PET-OMAD-S (machine-learned potential) predicts that RhAl$_{3}$ in Pm$\bar{3}$m has a volume of 14.2 Å³/atom.
PBEsol+D3(BJ) predicts that AuAg$_{2}$Cd in P$\bar{3}$m1 has a volume of 16.7 Å³/atom.
DFT-PBEsol gives fcc Ca in Fm$\bar{3}$m a volume of 40.6 Å³/atom. Experiment gives it a volume of 43.34 Å³/atom (diffraction).
PET-OMAD-S (machine-learned potential) gives bcc Nb (-1% uniaxial strain along [110]) a volume of 17.5 Å³/atom. Experiment gives unstrained Nb (Im-3m) a volume of 18.07 Å³/atom (diffraction).
DFT-r2SCAN predicts that WRePt in Ama2 has a volume of 15.2 Å³/atom.
DFT-r2SCAN gives BeCdZnTe$_{3}$ in P3m1 a volume of 28.5 Å³/atom.
r²SCAN+rVV10 predicts that KAuSe2 in P4/mbm has a volume of 26.9 Å³/atom. Measurements on it find a volume of 27.16 Å³/atom (diffraction).
DFT-r2SCAN predicts that double perovskite Sr$_{2}$ZnTeO$_{6}$ in I4/m has a volume of 12.6 Å³/atom.
DFT-r2SCAN gives CuAu$_{5}$ in P4/mmm a volume of 16.6 Å³/atom.
DFT-r2SCAN predicts that Th$_{3}$ScSn$_{3}$Bi in R3m has a volume of 31.6 Å³/atom.
r²SCAN+U predicts that FeTiF6 in P-1 has a volume of 13.4 Å³/atom.
DFT-r2SCAN predicts that AgGaSiTe$_{4}$ in I$\bar{4}$ has a volume of 31.1 Å³/atom.
r²SCAN+U+rVV10 predicts that CaCrF$_{5}$ in C2/c has a volume of 14.0 Å³/atom. When it is measured, the volume is 14.11 Å³/atom (diffraction).
DFT-r2SCAN gives TiNiAs in Pnma a volume of 13.6 Å³/atom.
DFT-PBE gives 2H-AlP a volume of 20.9 Å³/atom.
DFT-PBE predicts that ZrTaN$_{2}$ in P$\bar{6}$m2 has a volume of 11.4 Å³/atom.
DFT-r2SCAN gives K$_{2}$PtS$_{2}$ in Immm a volume of 24.2 Å³/atom. In the lab, K2PtS2 (Immm) shows a volume of 23.82 Å³/atom (diffraction).
PET-OMAD-S (machine-learned potential) gives LuAuSn in P6$_{3}$mc a volume of 22.1 Å³/atom. As measured, LuAuSn (F-43m) has a volume of 23.58 Å³/atom (diffraction).
DFT-r2SCAN predicts that SrCu in P63/mmc has a volume of 31.2 Å³/atom.
DFT (LDA) gives scheelite-type SrMoO$_{4}$ a volume of 13.9 Å³/atom. Experimentally, it has a volume of 14.64 Å³/atom (298 K, diffraction).
DFT-HSE06 gives BaPtHI in R3m a volume of 33.1 Å³/atom.
DFT-r2SCAN predicts that beta-Li3N in P63/mmc has a volume of 8.4 Å³/atom. Experimentally, Li3N (P6/mmm) has a volume of 11.36 Å³/atom (diffraction).
r²SCAN+rVV10 predicts that PdAs in P6$_{3}$/mmc has a volume of 17.2 Å³/atom.
DFT-PBE gives AgHgF$_{8}$ in P$\bar{1}$ a volume of 17.7 Å³/atom.